Computed values

formula & space group & functional & electron phonon coupling lambda & three lowest branches share of lambda [%] & superconducting temperature [K] & superconducting temperature anisotropic [K] & superconducting temperature by McMillan's formula [K] & superconducting temperature by Allen and Dynes formula [K] & lab value \\
\hline
Ni$_{2}$ZrSn & No. 225 & DFT (r2SCAN) & 0.75 & 72 & 2.8 & 2.9 & 3.1 & 3.2 & - \\
ZrIrSi & No. 62 & PBEsol+SOC & 0.56 & 18 & 2.2 & 2.3 & 2.5 & 2.5 & superconducting temperature 1.7 K (from the electrical resistivity, on a polycrystal) \\